r2SCAN gives RbH (P63/mmc) (remark: without LO-TO splitting) a highest-frequency Γ mode without LO–TO splitting of 573 1/cm.

r2SCAN+rVV10 gives trigonal Mo2Se3S (P3m1) (remark: without LO-TO splitting) a highest-frequency Γ mode without LO–TO splitting of 437 1/cm.

SevenNet-0 (machine-learned potential) predicts that CuSrLaTeO6 (F-43m) (remark: without LO-TO splitting) has a highest-frequency Γ mode without LO–TO splitting of 542 1/cm.

PET-OMAD-S (machine-learned potential) predicts that CoCuAl2 (Fm-3m) (remark: without LO-TO splitting) has a highest-frequency Γ mode without LO–TO splitting of 325 1/cm.

PBEsol predicts that C (Fd-3m) (+1.6% uniaxial strain along [001], other dimensions held) (remark: without LO-TO splitting) has a highest-frequency Γ mode without LO–TO splitting of 1293 1/cm. As measured, unstrained C (diamond, Fd-3m) has a highest zone-centre phonon of 1332 cm⁻¹ (single crystal, T2g, Raman).

PBEsol predicts that hexagonal close-packed magnesium metal (+2.25% uniaxial strain parallel to [11-20]) (remark: without LO-TO splitting) has a highest-frequency Γ mode without LO–TO splitting of 256 1/cm. As measured, unstrained Mg (hcp, P63/mmc) has a highest zone-centre phonon of 7.23 THz (290 K, Γ3+ mode, from force-constant fit to measured phonon data).

PBEsol gives lithium fluoride (+2% uniaxial strain parallel to [001]) (remark: without LO-TO splitting) a highest-frequency Γ mode without LO–TO splitting of 331 1/cm. Measurements on unstrained LiF (Fm-3m) find a highest zone-centre phonon of 305.2 cm⁻¹.

r2SCAN predicts that hexagonal NaSnN (P63mc) (remark: without LO-TO splitting) has a highest-frequency Γ mode without LO–TO splitting of 540 1/cm.

GFN1-xTB (tight binding) gives cubic boron arsenide (remark: without LO-TO splitting) a highest-frequency Γ mode without LO–TO splitting of 703 1/cm. When it is measured, the highest zone-centre phonon is 698 cm⁻¹ (zinc blende, single crystal, 294 K, Raman spectroscopy).

r2SCAN predicts that SrZr4(AsO4)6 (R-3) (remark: without LO-TO splitting) has a highest-frequency Γ mode without LO–TO splitting of 1000 1/cm.

PBEsol predicts that trigonal W2Nb (P-3m1) (cell parameters taken from W2Mo) (remark: without LO-TO splitting) has a highest-frequency Γ mode without LO–TO splitting of 257 1/cm.

PBEsol gives trigonal zinc silicon nitride (P3m1) (remark: without LO-TO splitting) a highest-frequency Γ mode without LO–TO splitting of 1000 1/cm.

PBEsol predicts that cubic Li2AuIn (F-43m) (remark: without LO-TO splitting) has a highest-frequency Γ mode without LO–TO splitting of 356 1/cm.

PBEsol gives half-Heusler LiMgAs (remark: without LO-TO splitting) a highest-frequency Γ mode without LO–TO splitting of 326 1/cm.

PBEsol predicts that hexagonal lanthanum oxysulfide (P-3m1) (8 GPa) (remark: without LO-TO splitting) has a highest-frequency Γ mode without LO–TO splitting of 423 1/cm.

r2SCAN predicts that BN (R3m) (remark: without LO-TO splitting) has a highest-frequency Γ mode without LO–TO splitting of 1270 1/cm. As measured, BN (hexagonal, AA' stacking, P63/mmc) has a highest zone-centre phonon of 1367 cm⁻¹ (infrared spectroscopy).

r2SCAN+rVV10 gives monoclinic Be(N3)Cl (P21/m) (remark: without LO-TO splitting) a highest-frequency Γ mode without LO–TO splitting of 2416 1/cm.

PBEsol gives B2 YZn (remark: without LO-TO splitting) a highest-frequency Γ mode without LO–TO splitting of 148 1/cm.

PET-OMAD-S (machine-learned potential) gives tetragonal Hf2ZrC3 (I4/mmm) (remark: without LO-TO splitting) a highest-frequency Γ mode without LO–TO splitting of 601 1/cm.

PET-OMat-S (machine-learned potential) predicts that cubic Hf3SiN4 (Pm-3m) (remark: without LO-TO splitting) has a highest-frequency Γ mode without LO–TO splitting of 510 1/cm.

r2SCAN+rVV10 gives monoclinic gallium(II) telluride (remark: without LO-TO splitting) a highest-frequency Γ mode without LO–TO splitting of 285 1/cm. When it is measured, the highest zone-centre phonon is 283 cm⁻¹ (monoclinic layered, single crystal, 300 K, micro-Raman).

r2SCAN gives tetragonal sodium metaaluminate (I-42d) (remark: without LO-TO splitting) a highest-frequency Γ mode without LO–TO splitting of 811 1/cm.

PET-MAD-S 1.6 (machine-learned potential) gives hexagonal Mo2SiP (P-6m2) (remark: without LO-TO splitting) a highest-frequency Γ mode without LO–TO splitting of 456 1/cm.

PET-OMAD-S (machine-learned potential) gives ZnAl2Se4 (I-4) (remark: without LO-TO splitting) a highest-frequency Γ mode without LO–TO splitting of 374 1/cm.